CdSiSb<sub>2</sub> [I-42d] by r2SCAN+rVV10 (remark: without LO-TO splitting) => highest Γ-point phonon frequency 338 cm^-1
R-3m Bi(01-12) on P4/mmm Ba2Nb5O9(001) by r2SCAN+rVV10 => work of interfacial separation 0.889 J m⁻², shortest interatomic distance across the interface 3.48 angstrom, work function difference (Bi minus Ba<sub>2</sub>Nb<sub>5</sub>O<sub>9</sub>) 2.14 eV
ThHfN<sub>2</sub>Te [P2<sub>1</sub>/m] by r²SCAN => energy above the convex hull 14 meV atom⁻¹, energy of cohesion 6.68 eV per atom, calculated density 8.81 g/cc, formation enthalpy with spin-orbit coupling -1.845 eV per atom
Na<sub>3</sub>NdSc<sub>2</sub>Te<sub>6</sub> [C2/m], Mg atom occupying a Sc lattice site, at the chemical potential limit most favorable to the defect by r2SCAN+rVV10 with HSE06 band edges => formation energy at the VBM for charge state +1 1.27 eV, formation energy at the VBM for charge state 0 0.64 eV, formation energy at the VBM for charge state -1 0.67 eV
C<sub>12</sub>H<sub>14</sub>Cl<sub>4</sub>N<sub>4</sub>O<sub>2</sub>Pt [P-1] by r2SCAN shifted to the HSE06 gap+SOC => calculated optical absorption onset relative to E<sub>g</sub> 0.04 eV, direct absorption edge (α = 10 μm⁻¹) 2.63 eV, absorption coefficient at 589 nm from direct transitions 0.00 per μm, photovoltaic efficiency limit of a 0.5 μm film from direct optical transitions 10.5 %
Ba<sub>2</sub>ZnO<sub>3</sub> [C2/c], interstitial H atom by r2SCAN with HSE06 band edges => ε(+/−) − E<sub>v</sub> 2.87 eV, E<sub>c</sub> − ε(+/−) 1.53 eV
Nb<sub>2</sub>MoRu [P4/mmm] by MACE-MPA-0 (machine-learned potential) => bulk elastic modulus 256 GPa
(11-20)-oriented Sr<sub>4</sub>HfO<sub>6</sub> surface [R-3c], top layer 2 Sr, then 2 O, from the bulk band edges by HSE => valence band maximum below the vacuum level 4.80 eV
CoSi<sub>64</sub> [R-3m] by r²SCAN => effective mass of electrons in the (001) plane 0.62 m₀, m<sub>e</sub>* along c 0.41 m₀
cesium hexafluorobromate [R-3] by r²SCAN => occupation n_5p per Cs atom 6.0, cesium 5p band centre (filled states only, valence band top at zero) -4.70 eV, occupation n_4p per Br atom 2.2, bromine 4p band centre (filled states only, valence band top at zero) -7.05 eV, occupation n_2p per F atom 5.4, fluorine 2p band centre (filled states only, valence band top at zero) -2.60 eV
TaW<sub>4</sub>Ru<sub>4</sub> [I4/mmm] by GGA-PBEsol (remark: without LO-TO splitting) => highest Γ-point phonon frequency 242 cm^-1
ZnGeAs<sub>2</sub>(100)/AlInP<sub>2</sub>(001) [zincblende (100)] stack, fit 3 by r2SCAN+rVV10 => shortest interatomic distance across the interface 2.33 angstrom
ordered Y<sub>3</sub>In<sub>0.25</sub>Ga<sub>1.75</sub> [I4/mcm] by r²SCAN => formation energy -0.66 eV per atom
α-germanium selenide by BEEF-vdW => calculated bandgap 1.12 eV; vs observed: band gap 1.14 eV (orthorhombic, single crystal)
Y2Ir2ZnAl [Ibam] by r²SCAN => V<sub>zz</sub> at the Al nucleus -1.25 ×10²¹ V/m², asymmetry parameter of the electric field gradient at Al 0.77, unsigned quadrupole coupling constant (QCC) of Al 4.43 MHz, highest NQR transition frequency for Al 1.22 MHz
CaPt<sub>4</sub>In<sub>6</sub> [P-6m2] by r²SCAN => shear modulus of elasticity 25.4 GPa, E-modulus 70.9 GPa, Poisson's ratio 0.39, calculated density 10.9 g/cc, hydrostatic bulk modulus 112 GPa, universal anisotropic index 0.31